Co2B (I4/mcm) | vdW-DF3-opt2 | spin magnetic moment of Co: 0.99 μ_B [measured: ordered moment = 0.76 μB (tetragonal I4/mcm, for Co, magnetization)]
Heusler Co$_{2}$VGa | HSE06 | spin magnetic moment of Co: 1.75 μ_B | spin magnetic moment of V: 1.10 μ_B